Computed values

| Compound | Symmetry | Case | Method | Incompressibility [GPa] | observed |
|---|---|---|---|---|---|
| Cs2NaInBi2 | No. 72 | - | r2SCAN+rVV10 | 17 | - |
| SbO2H5Cl6 | C2/c | - | r2SCAN+rVV10 | 13 | - |
| Li3BiO4 | No. 217 | - | HSE06 hybrid DFT | 91 | - |
| Sr4Ir2NiPtGa8 | Cm | - | PET-OMat-S (machine-learned potential) | 59 | - |
| FePdNi4 | No. 12 | - | MACE-MPA-0 (machine-learned potential) | 191 | - |
| ZrTiSi | No. 129 | - | r2SCAN meta-GGA | 137 | - |
| Rh5IrPt2 | No. 139 | - | r2SCAN meta-GGA | 290 | - |
| NiCu4Au | No. 12 | - | r2SCAN meta-GGA | 170 | - |
| CaGa2Si2 | No. 164 | - | PET-OMat-S (machine-learned potential) | 52 | - |
| CuNi9O10 | No. 2 | - | r2SCAN+U | 209 | - |
| AuHg | No. 194 | - | r2SCAN meta-GGA | 77 | - |
| MoWFe6 | Amm2 | 1 + 1 superlattice | PET-OMat-S (machine-learned potential) | 183 | - |
| Mg2Co2Si | No. 127 | in the unit cell of Mg2Co2Ge | r2SCAN meta-GGA | 96 | - |
| wurtzite magnesium selenide | No. 186 | - | r2SCAN+rVV10 | 51 | MgSe (Fm-3m): bulk modulus = 62.8 GPa (powder, energy-dispersive X-ray diffraction under pressure) |
| GaIn2As2Sb | No. 119 | - | DFT-LDA | 59 | - |
| Cu2O3 | R-3c | - | r2SCAN meta-GGA | 209 | - |
| Nb48FeSi15 | No. 1 | - | r2SCAN meta-GGA | 189 | - |
| CaSn3 | No. 221 | - | r2SCAN meta-GGA | 50 | - |
| Ca2GaNbO6 | No. 12 | - | r2SCAN meta-GGA | 183 | - |
| K2P2S6 | No. 71 | - | r2SCAN+rVV10 | 17 | - |
| LaMg7Zn5 | Imm2 | - | r2SCAN meta-GGA | 55 | - |
| Ag2BiGaS4 | Pmn21 | - | r2SCAN meta-GGA | 47 | - |
| ZrTiPt2Si2 | No. 115 | - | r2SCAN meta-GGA | 173 | - |
| trigonal Cr5S6 | - | - | r2SCAN meta-GGA | 82 | - |